Simulation summary

Crystal  Space group  System  measured  Functional  Result
Mn2IBrCl2  R3m  -  -  r2SCAN+rVV10  mass per unit volume 4.10 g/cm3; formation energy with respect to competing phases 36 meV per atom; E_coh 3.39 eV/atom
RhHf₆As₂  P6̄2m, no. 189  -  -  r2SCAN meta-GGA  mass per unit volume 12.69 g/cm3; E_coh 6.28 eV/atom; electronic DOS g(EF) 0.52 per eV per atom
Sc2Te3  R-3m  sheet, 3 layers  -  DFT-LDA  cleavage energy 0.2 J m⁻²
Al₄CON₂  I4̄, no. 82  -  -  HSE06 hybrid DFT  ΔHf -1.4 eV/atom
TlYSe₂  R3̄m, no. 166  -  -  GLLB-SC  calculated band gap Eg 2.2 eV
Nb  Im3̄m, no. 229  +1.5% biaxial strain parallel to (001), zero out-of-plane strain  unstrained Nb (Im-3m): plasma energy = 7.91 eV (from infrared Drude fit, optical), product of resistivity and mean free path = 3.7 10⁻¹⁶ Ω m² (the empirical constant of Goodman and Kuhn)  optB86b-vdW  mean density of states in a window of roughly ±0.2 eV centred on EF 1.554 states/eV per atom; average vF 5.468 10⁵ m/s; free-carrier plasma energy averaged over all directions 9.120 eV; ħω_p,ab 9.073 eV; ωp ∥ c 9.214 eV; ⟨ρλ⟩ (orientational average) 3.921 10⁻¹⁶ Ω m²
cubic perovskite CrSrO₃  -  -  CrSrO3 (tetragonal perovskite, P4/mmm): ordered moment = 0.8 μB (for Cr, minority tetragonal phase)  r2SCAN+U  largest atomic magnetic moment 1.72 μB; magnetization 0.00 T; magnitude of the spin polarization at the Fermi level 0.0 %; E(lowest non-FM order) − E(FM) -44 meV per magnetic atom
Y₃Li₃Sb₄  I4̄3d, no. 220  -  -  HSE06 hybrid DFT  calculated band gap Eg 0.7 eV
TiH  Fm-3m  -  -  r2SCAN+rVV10  magnetic moment 0.0 μB per atom
MnGeTe2  Pm  -  -  r2SCAN+rVV10  ΔHf -0.3 eV/atom
NbZrC₂  P4/nmm, no. 129  (2,2) superlattice  -  GGA-PBEsol  calculated band gap Eg 0.0 eV
NiHfSi  F4̄3m, no. 216  at p = 4 GPa  -  GGA-PBEsol  V/N 15 Å^3/atom